Calculated properties

With HSE06+D3, we obtain for β-gallium monosulfide ([11-20] axis strained uniaxially by +2%) a volume of 22.2 Å³/atom. Measurements on unstrained GaS (P63/mmc) find a volume of 21.57 Å³/atom (diffraction).